When Zn2SnSe4 (I-4, no. 82) is calculated with r2SCAN+rVV10, the ∂Eg/∂p is 30.2 meV/GPa, the calculated band-gap deformation potential dE_g/d ln V is -1.30 eV, the calculated direct-gap volume deformation potential aV is -1.30 eV and the B is 43.1 GPa. In the lab, CdTe (F-43m) shows a pressure slope of the gap of 80 meV/GPa (direct) and a bulk modulus of 42 GPa (zincblende, powder, high-pressure XRD). When cadmium(II) telluride is calculated with r2SCAN+rVV10, the ∂Eg/∂p is 75.3 meV/GPa, the calculated band-gap deformation potential dE_g/d ln V is -3.20 eV, the calculated direct-gap volume deformation potential aV is -3.20 eV and the B is 42.5 GPa. When Ba3In2O4S2 (I4/mmm, no. 139) is calculated with r2SCAN, the ∂Eg/∂p is -1.1 meV/GPa, the calculated band-gap deformation potential dE_g/d ln V is 0.08 eV, the calculated direct-gap volume deformation potential aV is 0.08 eV and the B is 70.4 GPa. When BaSr2TiO5 (Immm) is calculated with r2SCAN, the ∂Eg/∂p is 7.4 meV/GPa, the calculated band-gap deformation potential dE_g/d ln V is -0.86 eV, the calculated direct-gap volume deformation potential aV is -0.86 eV and the B is 116 GPa.